First-principles data

Compound; Space group; Functional; Remark; Result; experiment
EuRhGaGe; Pnma, #62; r²SCAN; the magnetic order is undecided; "largest atomic moment 6.74 μB; magnetisation 0.00 T; size of the spin polarisation at Fermi level 0.00 %; lead of parallel spins over the best other order -3 meV per magnetic atom"; -
U3Ni3Sn4; I-43d, #220; r²SCAN; -; "largest atomic moment 2.16 μB; magnetisation 0.00 T; size of the spin polarisation at Fermi level 0.00 %; lead of parallel spins over the best other order -84 meV per magnetic atom"; -
CeAg2Si2; I4/mmm; r²SCAN; the magnetic order is undecided; "largest atomic moment 0.92 μB; magnetisation 0.00 T; size of the spin polarisation at Fermi level 0.00 %"; ordered moment = 0.93 μB (for Ce)
Co2CuGe3; P4/mmm, #123; r²SCAN; -; "largest atomic moment 0.85 μB; magnetisation 0.00 T; size of the spin polarisation at Fermi level 0.00 %; lead of parallel spins over the best other order -9 meV per magnetic atom"; -
LiNi5Sn3; P6322, #182; r²SCAN; the magnetic order is undecided; "largest atomic moment 0.20 μB; magnetisation 0.02 T; size of the spin polarisation at Fermi level 6 %; lead of parallel spins over the best other order 0.0 meV per magnetic atom"; -
Mn4Al3; C2/m, #12; r²SCAN; -; "largest atomic moment 3.48 μB; magnetisation 0.00 T; size of the spin polarisation at Fermi level 0.00 %; lead of parallel spins over the best other order -87 meV per magnetic atom"; -
Ni2GaAlS5; R3m; r²SCAN+rVV10; -; "largest atomic moment 0.52 μB; magnetisation 0.02 T; size of the spin polarisation at Fermi level 10 %"; -
spinel CoCr2O4; Fd-3m; r²SCAN+U; -; "largest atomic moment 2.48 μB; magnetisation 0.48 T; lead of parallel spins over the best other order -50 meV per magnetic atom"; saturation moment per atom = 0.0257 μB (spinel)
YScTi; P63/mmc, #194; r²SCAN; -; "largest atomic moment 1.56 μB; magnetisation 0.00 T; size of the spin polarisation at Fermi level 0.00 %; lead of parallel spins over the best other order -16 meV per magnetic atom"; -
LiVFeGe; F-43m, #216; r²SCAN; -; "largest atomic moment 1.82 μB; magnetisation 0.00 T; size of the spin polarisation at Fermi level 100 %"; -
ReMnGe2; Pmn21, #31; r²SCAN; -; "largest atomic moment 3.43 μB; magnetisation 0.00 T; size of the spin polarisation at Fermi level 0.00 %; lead of parallel spins over the best other order -30 meV per magnetic atom"; -
Gd12Ta3PO28; C2/m, #12; r²SCAN; the magnetic order is undecided; "largest atomic moment 6.87 μB; magnetisation 0.00 T; lead of parallel spins over the best other order -3 meV per magnetic atom"; -
Mg2CoWO6; C2/m, #12; r²SCAN+U; -; "largest atomic moment 2.61 μB; magnetisation 0.00 T; lead of parallel spins over the best other order -13 meV per magnetic atom"; -
Co2Ge; Pnma, #62; r²SCAN+rVV10; -; "largest atomic moment 1.19 μB; magnetisation 0.58 T; size of the spin polarisation at Fermi level 42 %; lead of parallel spins over the best other order 5 meV per magnetic atom"; -
Cu3Ga2VO6; Cmcm, #63; r²SCAN+U; the magnetic order is undecided; "largest atomic moment 1.55 μB; magnetisation 0.17 T; lead of parallel spins over the best other order 0.0 meV per magnetic atom"; -
ZrTi2Nb; P6/mmm; r²SCAN; -; "largest atomic moment 0.72 μB; magnetisation 0.00 T; size of the spin polarisation at Fermi level 0.00 %"; -
Ce5Sb4As; I4/mmm; r²SCAN+rVV10; -; "largest atomic moment 1.02 μB; magnetisation 0.00 T; size of the spin polarisation at Fermi level 0.00 %; lead of parallel spins over the best other order -10 meV per magnetic atom"; -
double perovskite Y2NiMnO6; -; r²SCAN; -; "largest atomic moment 2.60 μB; magnetisation 0.54 T"; ordered moment = 3.12 μB (for Mn, 10 K, neutron powder diffraction), saturation moment per atom = 0.497 μB (polycrystal, 5 K, magnetization up to 5 T)
Li2Mn4GeSbN2; P4/mmm, #123; r²SCAN; -; "largest atomic moment 3.24 μB; magnetisation 0.00 T; size of the spin polarisation at Fermi level 0.00 %; lead of parallel spins over the best other order -150 meV per magnetic atom"; -
inverse Heusler Mn2RuSi; F-43m, #216; r²SCAN; -; "largest atomic moment 3.28 μB; magnetisation 0.48 T; size of the spin polarisation at Fermi level 100 %"; -
BaMnFe4O8; P31c, #159; r²SCAN+U; -; "largest atomic moment 3.98 μB; magnetisation 0.00 T; lead of parallel spins over the best other order -306 meV per magnetic atom"; -
Mn4Ir2Pd4Si; P4/mmm, #123; r²SCAN; -; "largest atomic moment 3.92 μB; magnetisation 0.06 T; size of the spin polarisation at Fermi level 11 %; lead of parallel spins over the best other order -224.7 meV per magnetic atom"; -
MnTa3S6; P6322, #182; r²SCAN+rVV10; -; "largest atomic moment 4.10 μB; magnetisation 0.28 T; size of the spin polarisation at Fermi level 47 %; lead of parallel spins over the best other order 20 meV per magnetic atom"; -
CoAlB; Pmmm, #47; r²SCAN; -; "largest atomic moment 1.25 μB; magnetisation 0.19 T; size of the spin polarisation at Fermi level 25 %; lead of parallel spins over the best other order -16 meV per magnetic atom"; -